Calculated properties

r2SCAN gives CdSrBiAsO6 (R3) a cell volume per atom of 13 Å3/atom. AM05 predicts that TiRh2Ni (P4/mmm) has a cell volume per atom of 13 Å3/atom. r2SCAN gives SrCuBS4 (I4/mcm) a cell volume per atom of 22 Å3/atom. r²SCAN+D3(BJ) gives AgBS2 (C2/c) ((001)-plane biaxial strain: -2%) (remark: doubtful: it relaxed to a cell whose proportions differ from the given one's by over 8%) a cell volume per atom of 18 Å3/atom. r²SCAN+rVV10 predicts that LiAg3HfTe4 (P-43m) has a cell volume per atom of 30 Å3/atom. r2SCAN gives AlB2-type NbB2 (P6/mmm) a cell volume per atom of 9 Å3/atom. r2SCAN gives UAu2Si2 (P4/nmm) a cell volume per atom of 19 Å3/atom. r2SCAN predicts that PbPt2O4 (P-1) has a cell volume per atom of 13 Å3/atom. BEEF-vdW gives HfTi2Cr2N5 (R-3m) (remark: not the ground state) a cell volume per atom of 10 Å3/atom. MEAM (force field) gives VNi5 (Cmmm) (remark: doubtful: it relaxed to a cell whose proportions differ from the given one's by over 8%) a cell volume per atom of 12 Å3/atom. r2SCAN gives MoCoNi2Si5 (Imm2) ((100)-plane biaxial strain: -2%) a cell volume per atom of 13 Å3/atom. r2SCAN predicts that SrAg3Zn (P63/mmc) has a cell volume per atom of 22 Å3/atom. r2SCAN predicts that MgFeRh14 (P4/mmm) has a cell volume per atom of 14 Å3/atom. In experiments on FeSn2 (I4/mcm), the volume is 18.97 Å³/atom (diffraction). WC gives CuAl2-type FeSn2 a cell volume per atom of 18 Å3/atom. SCAN+rVV10 predicts that V6MoFe (Pm-3) has a cell volume per atom of 13 Å3/atom. r2SCAN gives Y2RuCuC (P4/mmm) a cell volume per atom of 19 Å3/atom. r2SCAN gives MgHg2Be2Te5 (R3m) a cell volume per atom of 30 Å3/atom. PBEsol predicts that Cs2Cu2HfSe4 (P2) (ordered C222 structure with 100% unlike-atom pairs) (remark: doubtful: it relaxed to a cell whose proportions differ from the given one's by over 8%) has a cell volume per atom of 27 Å3/atom. r2SCAN gives Sr3Al2HfO9 (P-3m1) a cell volume per atom of 12 Å3/atom. HSE06 predicts that WRu2Cu (Cmcm) has a cell volume per atom of 14 Å3/atom. r2SCAN gives LaCrO4 (I41/a) (spins antiparallel between neighbouring (001) planes) a cell volume per atom of 13 Å3/atom. AM05 gives MgGa2SiSb4 (I-42m) a cell volume per atom of 30 Å3/atom. r²SCAN+rVV10 gives NiTiB6N6F6 (P-3) a cell volume per atom of 10 Å3/atom. When TaF5 (C2/m) is measured, the volume is 14.23 Å³/atom (diffraction). r²SCAN+rVV10 predicts that TaF5 (Pnma) has a cell volume per atom of 15 Å3/atom.